Formula & Space group & System & lab value & Theory & Remark & Calculated electronic band gap [eV] \\
\hline
AgCuGa$_{2}$O$_{4}$ & P-6m2 & - & - & HSE06 & - & 1.64 \\
Li$_{3}$Sb$_{11}$S$_{18}$ & P1 & - & - & r2SCAN+rVV10 & - & 1.32 \\
Ba$_{4}$SrAu & P2$_{1}$/m & (010) surface plane, 16.7 Å thick film & - & BLYP+D3(BJ) & - & 0.00 \\
CGe2Si5 & I-42m & +2.25% shear strain between [110] and [001] & - & evGW0@r2SCAN & - & 0.77 \\
HfTi2Fe3Al6 & Imm2 & - & - & HSE06 & - & 0.97 \\
Tl$_{2}$Cu$_{2}$TiTe$_{4}$ & C222 & - & - & r2SCAN+rVV10 & - & 0.81 \\
Li2CrPaSe4 & P2/m & - & - & r²SCAN & - & 0.00 \\
Cs$_{2}$Sb & Pnma & based on the r²SCAN-rVV10 crystal structure & - & HSE06 with spin-orbit coupling & - & 0.80 \\
MgHgPt$_{3}$Si & R3m & - & - & HSE06 & - & 0.00 \\
Ni$_{2}$IrSn$_{4}$ & C2/m & - & - & r²SCAN & - & 0.00 \\
tetragonal HfO$_{2}$ & - & biaxially strained by +1.5% in the (110) plane & unstrained HfO2 (monoclinic, P21/c): band gap 5.7 eV & HSE06 & - & 6.37 \\
SrLaFeVO$_{6}$ & P1 & - & - & HSE06 & - & 2.41 \\
NbMoN$_{2}$ & P-31m & - & - & r²SCAN & - & 0.00 \\
Pb$_{2}$OF$_{2}$ & P4$_{2}$/nmc & - & - & r²SCAN & - & 3.30 \\
SnBiAsS & Pmm2 & - & - & HSE06 & - & 0.00 \\
BiCdO$_{2}$I & Pnma & - & BiCdO2I (alloy, I4/mmm): band gap 2.52 eV (nanostructure, optical absorption edge) & HSE06+D3 & - & 2.89 \\
PrLuO3 & Pnma & - & - & r²SCAN & 4f levels left out & 4.98 \\
Rb2ZrI6 & Fm-3m & - & - & HSE06 & - & 2.70 \\
Ga$_{5}$B$_{3}$P$_{8}$ & R3m & - & - & GW (G₀W₀@PBE) & - & 1.44 \\
CoPd$_{5}$ & P-62m & parallel (FM) spin order & - & PBEsol & - & 0.00 \\
Tl$_{4}$GaBr$_{5}$ & I4/mmm & - & - & r2SCAN+rVV10 & - & 2.11 \\
KCr$_{4}$O$_{8}$ & I4/m & - & - & r2SCAN+U & - & 0.00 \\
Sr$_{2}$MnPd$_{3}$As$_{4}$ & P-4m2 & - & - & HSE06 & - & 0.00 \\
ordered Mg$_{0.25}$Cd$_{0.25}$Zn$_{0.5}$O & Cmmm & - & - & DD-RSH-CAM & - & 3.50 \\